{"compound": "Na4Fe2ZnP4", "space_group": "I-42m", "method": "r2SCAN", "calculated band gap [eV]": 0.42}
{"compound": "half-Heusler ZrCoSb", "method": "r2SCAN0", "calculated band gap [eV]": 2.37}
{"compound": "ZnCN2", "space_group": "I-4m2", "method": "HSE06", "calculated band gap [eV]": 4.31, "experiment": "ZnCN2 (I-42d): band gap = 4.32 eV (indirect gap)"}
{"compound": "Sr2Co2O5", "space_group": "Cc", "method": "r2SCAN+U", "calculated band gap [eV]": 1.44}
{"compound": "Ga2AlBN4", "space_group": "P-42m", "system": "+1.5% biaxial strain in the (001) plane", "method": "PBE", "calculated band gap [eV]": 2.96}
{"compound": "rock-salt barium monotelluride", "method": "LDA", "calculated band gap [eV]": 1.32}
{"compound": "caesium hexafluorobismuthate (CsBiF6)", "space_group": "R-3", "method": "HSE06", "calculated band gap [eV]": 5.31}
{"compound": "LiScHfO4", "space_group": "I-4m2", "method": "DD-r2SCANH with spin-orbit coupling", "calculated band gap [eV]": 6.72}